Computed values

| formula | symmetry | measured | theory | r2SCAN gap with the coupling [eV] |
|---|---|---|---|---|
| NaSi3As3 | Pbam | - | r2SCAN with spin–orbit coupling | 1.68 |
| triclinic C18H12N2O6 | P-1, No. 2 | - | r2SCAN with spin–orbit coupling | 2.20 |
| tetragonal CsBH4 | P42/nmc, No. 137 | - | r2SCAN with spin–orbit coupling | 6.09 |
| monoclinic CsAlP2SeS6 | C2, No. 5 | - | r2SCAN with spin–orbit coupling | 2.81 |
| monoclinic LiSrSbS3 | P21/c, No. 14 | - | r2SCAN with spin–orbit coupling | 2.03 |
| monoclinic In2Ta3Cl9 | C2/m, No. 12 | - | r2SCAN with spin–orbit coupling | 1.16 |
| monoclinic TlSnBrF2 | P21/m, No. 11 | - | r2SCAN with spin–orbit coupling | 2.85 |
| trigonal ordered CdSe0.8S0.2 | P3m1, No. 156 | - | r2SCAN with spin–orbit coupling | 1.01 |
| rhombohedral BiAsTeSe2 | R3m, No. 160 | - | r2SCAN with spin–orbit coupling | 0.10 |
| C12H16OSe2 | P-1 | - | r2SCAN with spin–orbit coupling | 3.05 |
| orthorhombic Ba3SbP | Cmmm, No. 65 | - | r2SCAN with spin–orbit coupling | 0.07 |
| orthorhombic Al2Po3 | Imm2, No. 44 | - | r2SCAN with spin–orbit coupling | 0.18 |
| triclinic C7H7N5O3 | P-1, No. 2 | - | r2SCAN with spin–orbit coupling | 3.30 |
| monoclinic CaLaGa3OS6 | P21, No. 4 | - | r2SCAN with spin–orbit coupling | 3.13 |
| P | P-3m1 | P (black phosphorus (orthorhombic), Cmce): band gap = 0.33 eV (4.4 K, scanning tunneling spectroscopy) | r2SCAN with spin–orbit coupling | 0.35 |
| orthorhombic SbOF3 | Cmcm, No. 63 | - | r2SCAN with spin–orbit coupling | 2.48 |
| trigonal Cs3CaCd2Br9 | P-3m1, No. 164 | - | r2SCAN with spin–orbit coupling | 2.54 |
| monoclinic C15H18O7 | P21, No. 4 | - | r2SCAN with spin–orbit coupling | 4.00 |
| rhombohedral GaRhF6 | R-3, No. 148 | - | r2SCAN with spin–orbit coupling | 2.22 |
| Sr3In2Ge3O12 | Ia-3d | - | r2SCAN with spin–orbit coupling | 3.38 |
| orthorhombic BaTeS2 | Imm2, No. 44 | - | r2SCAN with spin–orbit coupling | 1.07 |
| orthorhombic ReSbOF10 | Cmmm, No. 65 | - | r2SCAN with spin–orbit coupling | 2.88 |
| orthorhombic SrSnO3 | Cmcm, No. 63 | SrSnO3 (orthorhombic, Pnma): optical gap = 3.88 eV (powder, UV-Vis reflectance) | r2SCAN with spin–orbit coupling | 3.14 |
| orthorhombic Rb2CaBrCl3 | Immm, No. 71 | - | r2SCAN with spin–orbit coupling | 5.39 |